{"compound": "Sc2ZrCu9", "space_group": "R-3m", "method": "r2SCAN meta-GGA", "elastic tensor component C11 [GPa]": 197, "elastic tensor component C12 [GPa]": 106, "elastic tensor component C13 [GPa]": 97.1, "elastic tensor component C33 [GPa]": 210, "elastic tensor component C44 [GPa]": 43.2, "elastic tensor component C14 [GPa]": 5.8}
{"compound": "Al in place of Si at the interface of ZrSi2(010) on Si(001)", "system": "0.42×10¹⁴ per cm²", "method": "r2SCAN meta-GGA", "remark": "the contact is strongly strained; an idealized interface; this method failed its lab check", "segregation energy from bulk Si [eV]": -1.11, "ΔE_seg (ZrSi2 bulk → interface) [eV]": -0.03}
{"compound": "CdZnSi2As4", "space_group": "I-4", "method": "r2SCAN meta-GGA", "ρ [g cm⁻³]": 4.89, "E_hull (compound itself excluded from the hull) [meV/atom]": 11, "E_coh per atom [eV atom⁻¹]": 3.14}
{"compound": "BaGa2GeS6", "space_group": "P1", "method": "r2SCAN meta-GGA", "static dielectric constant κ": 13.1}
{"compound": "orthorhombic U", "method": "r2SCAN meta-GGA", "Re εr at 633 nm wavelength": -6.9, "optical dielectric constant (imaginary part, 633 nm)": 45}
{"compound": "Ti2SbP", "space_group": "R3m", "method": "r2SCAN meta-GGA", "reflectance at 450 nm [%]": 45, "reflectance at 550 nm [%]": 47, "reflectance at 633 nm [%]": 49, "reflectance at 650 nm [%]": 50}
{"compound": "Sn2Cr3Se8", "space_group": "C2/m", "method": "GGA-PBEsol", "N(E) within ~0.4 eV of EF [states/eV per atom]": 0.437, "spin polarisation in the vicinity of the Fermi level [%]": 33.19, "maximum site-projected spin moment [Bohr magnetons]": 2.739}
{"compound": "TlSbTeSe", "space_group": "R3m", "method": "r2SCAN+rVV10", "volume per atom [Å^3/atom]": 30.8}
{"compound": "Lu2O2Te", "space_group": "P-3m1", "method": "r2SCAN meta-GGA", "minimum optical phonon frequency ω_min at the Γ point (imaginary modes negative) [cm^-1]": 99.25}
{"compound": "PdTe5", "space_group": "P2/m", "method": "r2SCAN+rVV10", "electron occupation of the 4d subshell per palladium atom": 9.1, "mean energy of the filled palladium 4d states measured from the Fermi level [eV]": -3.71, "electron occupation of the 5s subshell per tellurium atom": 1.9, "mean energy of the filled tellurium 5s states measured from the Fermi level [eV]": -11.55, "electron occupation of the 5p subshell per tellurium atom": 4.0, "mean energy of the filled tellurium 5p states measured from the Fermi level [eV]": -3.34}
{"compound": "ZrCuSiAs-type LaZnAsO", "space_group": "P4/nmm", "experiment": "band gap 1.5 eV (tetragonal ZrCuSiAs-type, quoted from earlier work)", "method": "HSE06 hybrid DFT", "calculated band gap Eg [eV]": 1.29}
{"compound": "La2MnO2Se2", "space_group": "Cmc2_1", "method": "r2SCAN meta-GGA", "closest Mn–O contact distance [Å]": 1.96, "closest La–O contact distance [Å]": 2.33, "closest Mn–Se contact distance [Å]": 2.52, "closest La–Se contact distance [Å]": 3.10}
{"compound": "InSe", "space_group": "F-43m", "method": "r2SCAN+D4", "volume per atom [Å^3/atom]": 34.1}
{"compound": "SrCa3Se4", "space_group": "Cmmm", "system": "at a temperature of 600 K", "method": "r2SCAN+rVV10", "lattice thermal conductivity (kL) [W m-1 K-1]": 4.7, "lattice thermal conductivity κl in the absence of isotopic disorder [W m-1 K-1]": 4.7, "lattice thermal conductivity κL for 100 nm grains [W m-1 K-1]": 3.1, "lattice thermal diffusivity [mm²/s]": 3.1, "ρc_v [MJ/(m³ K)]": 1.52, "heat-capacity-weighted mean anharmonic linewidth relative to frequency (%)": 2.3}
{"compound": "Fe2Pd8Bi", "space_group": "C2/m", "method": "r2SCAN meta-GGA", "bare plasma frequency ωpl [eV]": 3.64, "√⟨v_F²⟩ [×10⁵ m/s]": 3.85, "product of resistivity and mean free path [×10⁻¹⁶ Ω m²]": 17.0, "lowest free-carrier plasma energy [eV]": 3.33, "highest plasma frequency ωp in any direction [eV]": 4.08, "product of bulk resistivity and mean free path (ρ0λ) along the optimal axis [×10⁻¹⁶ Ω m²]": 14.7}
{"compound": "In5Al2As4P3", "space_group": "R3m", "system": "[1-100]–[0001] shear strain: +4.5%", "method": "PET-MAD-S 1.6 (machine-learned potential)", "minimum optical phonon frequency ω_min at the Γ point (imaginary modes negative) [cm^-1]": 28.04}
{"compound": "K2MnBr4", "space_group": "P2_1/m", "method": "HSE06 hybrid DFT", "max abs(m) in Mn atomic spheres [Bohr magnetons]": 4.40}
{"compound": "Zn2GaV3O8", "space_group": "R-3", "system": "at a temperature of 600 K", "method": "r2SCAN+U", "lattice thermal conductivity (kL) [W m-1 K-1]": 10, "lattice thermal conductivity κl in the absence of isotopic disorder [W m-1 K-1]": 10, "lattice thermal conductivity κL for 100 nm grains [W m-1 K-1]": 6.0, "lattice thermal diffusivity [mm²/s]": 2.9, "ρc_v [MJ/(m³ K)]": 3.62, "heat-capacity-weighted mean anharmonic linewidth relative to frequency (%)": 2.5}
{"compound": "a-La2O3", "system": "cadmium dopant on a lanthanum site, ⟨…⟩ over sites", "method": "HSE06 hybrid DFT", "remark": "this method missed its lab check; a learned potential made the glass", "0 → -1 charge transition level above the valence band top, atoms fixed in the relaxed structure of charge state 0 [eV]": 2.61, "vertical (Franck–Condon) 0 → -1 transition level below the CBM [eV]": 2.14}
{"compound": "C8H14MgN4O8", "space_group": "P21/c", "method": "r2SCAN+rVV10", "E_f [eV atom⁻¹]": -0.76}
{"compound": "(100)-oriented CaB2C4 surface", "space_group": "Amm2", "method": "r2SCAN meta-GGA", "remark": "may be polar", "specific surface energy [J m⁻²]": 1.42}
{"compound": "Cs3Ce3MnS8", "space_group": "R-3m", "method": "r2SCAN+rVV10", "Ce-5d N(EF) per eV per Ce atom": 0.008, "Ce-4f N(EF) per eV per Ce atom": 4.57, "Mn-3d N(EF) per eV per Mn atom": 0.021, "S-3p N(EF) per eV per S atom": 0.010}
{"compound": "Cu2InAlSe2S2", "space_group": "P1", "method": "r2SCAN meta-GGA", "remark": "signs depend on the cell's orientation", "second-order NLO tensor element d14 [pm/V]": -6.02, "second-order NLO tensor element d16 [pm/V]": -5.82, "second-order NLO tensor element d12 [pm/V]": 5.08, "second-order NLO tensor element d33 [pm/V]": 3.32}
{"compound": "C6H11ClNO2Rh", "space_group": "P-1", "method": "r2SCAN+rVV10", "E(VB) − E(VB−1) [eV]": 0.11}
{"compound": "SrMnSnBr6", "space_group": "P-31c", "method": "HSE06 hybrid DFT", "calculated band gap Eg [eV]": 3.52}
{"compound": "Ta5Pt3", "space_group": "Cmmm", "method": "r2SCAN meta-GGA", "maximum ρλ over the transport axes [×10⁻¹⁶ Ω m²]": 18.1}
{"compound": "CsCdNpI6", "space_group": "C2", "method": "r2SCAN+U", "closest Cd–I contact distance [Å]": 3.02, "closest Np–I contact distance [Å]": 3.14, "closest Cs–I contact distance [Å]": 3.87}
{"compound": "MgZn4O5", "space_group": "P3m1", "system": "chlorine dopant on an oxygen site, 1b site at fractional coordinates 1/3, 2/3, 0.82, optimal growth conditions for forming this defect", "method": "r2SCAN with HSE06 band edges", "remark": "further charges may be stable", "formation energy at the VBM for charge state +1 [eV]": -1.66}
{"compound": "Fe3GaC", "space_group": "R-3m", "method": "r2SCAN + SOC", "orbital moment of Fe for c-axis magnetisation [Bohr magnetons]": 0.055, "orbital moment per Fe atom (M ∥ a) [Bohr magnetons]": 0.053}
{"compound": "BaCoP2O7", "space_group": "P-1", "method": "r2SCAN+U", "phonon free energy Fph(50 K) [meV/atom]": 87, "phonon free energy Fph(100 K) [meV/atom]": 85, "phonon free energy Fph(200 K) [meV/atom]": 75, "phonon free energy Fph(298 K) [meV/atom]": 59, "phonon free energy Fph(600 K) [meV/atom]": -22, "phonon free energy Fph(1000 K) [meV/atom]": -182}
{"compound": "Bi2Fe4O9", "space_group": "Pbam", "experiment": "ordered moment 3.52 μB (single crystal, for Fe, 15 K, single-crystal neutron diffraction)", "method": "r2SCAN0", "local spin moment on Fe [Bohr magnetons]": 4.07, "local spin moment on O [Bohr magnetons]": 0.18}
{"compound": "monoclinic BiSe2(10-1) deposited on tetragonal Zn3P2(101)", "method": "r2SCAN+rVV10", "W_sep [J m⁻²]": 0.83, "minimum interfacial distance [Å]": 2.30}